We ran r²SCAN+U+rVV10 on titanium(III) oxychloride (TiOCl) (space group Pmmn, No. 59) and found that its vibrational free energy (50 K) is 55 meV/atom, its vibrational free energy (100 K) is 53 meV/atom, its vibrational free energy (200 K) is 42 meV/atom, its vibrational free energy (298 K) is 23 meV/atom, its vibrational free energy (600 K) is -76 meV/atom and its vibrational free energy (1000 K) is -262 meV/atom.
When Ba1 F1 Mn1 P1 (space group P4/nmm, No. 129) (600 K) is calculated with DFT (r2SCAN), the cubic forces at classical thermal displacements percent of harmonic is 29, the four phonon percent of heat carrying phonons scattering is 11 and the tunnelling percent of conductivity is 4.
When the (100) surface of YAuO (space group P4/nmm) (7.6 Å film) is calculated with DFT (PBEsol), the surface energy is 1.1 J/m2.
When P1 Sb3 Sn2 Zn2 (space group C2, No. 5) is calculated with r²SCAN and r²SCAN+rVV10, the electronic permittivity is 15.9, the ionic permittivity is 1.72, the refractive index is 3.99, the birefringence is 0.412, the reflectance below the gap is 0.359 and the electronic polarisability is 45.5 Å³ per formula unit.
When a pair made of a vacant O site and substitutional Sn on the In site in bixbyite indium oxide is calculated with hybrid DFT (HSE06), the transition level above valence band (+3/+1) is 2.12 eV and the transition level below conduction band (+3/+1) is 0.48 eV.
We ran r²SCAN with hybrid band edges on the a-Hf$_{0.8}$Al$_{0.2}$O$_{1.9}$/4H-SiC interface (remark: a learned potential made the glass; this method failed a lab check: barrier for electrons) and found that its electron barrier is 1.082 eV.
When F1 H5 Na6 (space group C2/m, No. 12) is calculated with r²SCAN + SOC, the r2SCAN gap with the coupling is 4.70 eV.
We ran r²SCAN+U on the cobalt aluminum oxide CoAl$_{3}$O$_{6}$ (space group R3, No. 146) and found that its shear modulus is 165 GPa and its Young's modulus is 408 GPa.
We ran DFT (r2SCAN) on the europium osmium rhodium boride EuOsRhB$_{2}$ (space group F222, No. 22) and found that its mean Bader basin volume (Eu) is 18.2 Å³, its mean Bader basin volume (Os) is 19.5 Å³, its mean Bader basin volume (Rh) is 18.1 Å³ and its mean Bader basin volume (B) is 9.6 Å³.
When the potassium silver fluoride KAgF$_{2}$ (space group P6$_{3}$/mmc, No. 194) (-3% (11-20) biaxial strain) is calculated with DFT (r2SCAN), the energy relative to the unstrained cell is 5.345 meV/atom and the mean in-plane stress, positive in tension is -1.736 GPa.
We ran r²SCAN+U on a statistically disordered mixed crystal of Ni$_{x}$Zn$_{1-x}$WO$_{4}$ (x = 0.25) (space group P2/c, No. 13) and found that its mean nearest neighbour distances (Ni–O) is 2.07 Å and its mean nearest neighbour distances (Zn–O) is 2.10 Å.
When As1 Cd4 P2 Rb1 (space group R-3m, No. 166) is calculated with MACE-MPA-0 (machine-learned potential), the lowest optical phonon at the zone centre (negative if imaginary) is 37.12 cm⁻¹.
We ran Boltzmann equation in r²SCAN on Ge2N3H (space group P-3) (temperature: 300) and found that its mean width of the phonons, as a share of their frequency, in r2SCAN at 300 K is 20.6 %.
We ran r²SCAN with HSE06 band edges on a vacant O site in B1 O9 Tb3 W1 (space group P6$_{3}$, No. 173) (6c site (0.2, 0.73, 0.67)) (remark: further charges may be stable) and found that its emission width at 300 K (hole capture at charge +1) is 0.76 eV.
When the barium rhodium platinum germanide Ba$_{2}$RhPtGe (space group P4/nmm, No. 129) is calculated with DFT (r2SCAN), the reflectance (450 nm) is 39 %, the reflectance (550 nm) is 33 %, the reflectance (633 nm) is 35 % and the reflectance (650 nm) is 34 %.
We ran r²SCAN+rVV10 with HSE06 band edges on substitutional O on the N site in C$_{10}$H$_{8}$N$_{6}$Se$_{2}$Zn (space group Cmce, No. 64) (8f site at (0, 0.1, 0.86)) and found that its unpaired electrons (charge +1) is 0.00 and its unpaired electrons (charge 0) is 1.
We ran DFT (r2SCAN) on MgMo$_{4}$Rh$_{5}$ intermetallic (space group P4/mmm, No. 123) and found that its electrons per atom (filled shells, Mo 4d) is 5.1, its band centre from the Fermi level (filled shells, Mo 4d) is -2.78 eV, its electrons per atom (filled shells, Rh 4d) is 8.2 and its band centre from the Fermi level (filled shells, Rh 4d) is -3.01 eV.
When BaNbO$_{3}$(110) on a CuInSe$_{2}$(110) substrate is calculated with r²SCAN+rVV10 (remark: this method failed a lab check: work of separation), the work of separation is 1.14 J/m².
We ran r²SCAN+rVV10 on Ba2 S5 Te1 Zn1 (space group Cmc2$_{1}$, No. 36) and found that its volume is 26 Å³/atom.
We ran r²SCAN+U on B4 Mn3 O12 Y1 (space group R3, No. 146) (600 K) and found that its lattice thermal conductivity is 2.4 W/(m K), its isotopically pure lattice thermal conductivity is 2.4 W/(m K), its lattice thermal conductivity in 100 nm grains is 2.2 W/(m K), its lattice thermal diffusivity is 0.69 mm²/s, its isochoric heat capacity is 3.54 MJ/(m³ K) and its heat capacity weighted anharmonic linewidth percent of frequency is 4.1.
When ordered PtSe$_{0.75}$S$_{0.25}$ (space group I-42m, No. 121) is calculated with PET-OMAD-S (machine-learned potential), the bulk modulus is 109 GPa.
We ran DFT (r2SCAN) on the strontium vanadium nitride Sr$_{2}$VN$_{3}$ (space group C2/c, No. 15) and found that its vibrational free energy (50 K) is 62 meV/atom, its vibrational free energy (100 K) is 60 meV/atom, its vibrational free energy (200 K) is 48 meV/atom, its vibrational free energy (298 K) is 28 meV/atom, its vibrational free energy (600 K) is -70 meV/atom and its vibrational free energy (1000 K) is -255 meV/atom.
We ran DFT (r2SCAN) on MgPtAuIn intermetallic (space group P4mm, No. 99) and found that its mean interband ε2 from 800 to 2500 nm is 37.
When the cobalt rhodium selenide Co$_{2}$RhSe$_{4}$ (space group P-1, No. 2) is calculated with DFT (r2SCAN), the resistivity times mean free path along worst axis is 98.3 ×10⁻¹⁶ Ω m².
We ran HSE06 + SOC on Cd1 Se1 Te1 Zn1 (space group R3m, No. 160) and found that its undoped Seebeck coefficient (a, 900 K) is -362 μV/K and its undoped Seebeck coefficient (c, 900 K) is -713 μV/K.
When the yttrium indium bismuth oxide Y$_{6}$InBiO$_{2}$ (space group Fm-3m, No. 225) (uniaxial strain ε = -0.5% along [110]) is calculated with DFT (LDA), the volume is 21 Å³/atom.
When TlAgCeBr6 (space group P-31c) is calculated with r²SCAN+rVV10, the energy above hull is 41 meV/atom, the cohesive energy is 3.36 eV/atom, the density is 4.96 g/cm³ and the formation energy with spin-orbit coupling is -1.252 eV/atom.
We ran r²SCAN+SOC on Nb$_{10}$Pb$_{7}$ intermetallic (space group P-31m, No. 162) and found that its energy of formation is 0.2 eV/atom.
We ran PET-OMat-S (machine-learned potential) on Co2Fe3 (space group C2/m) (+1.2% biaxial strain in the (001) plane) and found that its lowest optical phonon at the zone centre (negative if imaginary) is 147.9 cm⁻¹.
We ran r²SCAN+rVV10 on the sodium aluminum telluride NaAlTe$_{2}$ (space group I-42d, No. 122) and found that its calculated band gap is 2.8 eV.
When Ti$_{3}$Rh$_{2}$Ir intermetallic (space group P4/mmm, No. 123) is calculated with DFT (r2SCAN), the energy of formation is -0.8 eV/atom.
We ran r²SCAN+rVV10 on beta-tellurium trioxide and found that its volume is 11 Å³/atom. Measurements on it find a volume of 11.27 Å³/atom (diffraction).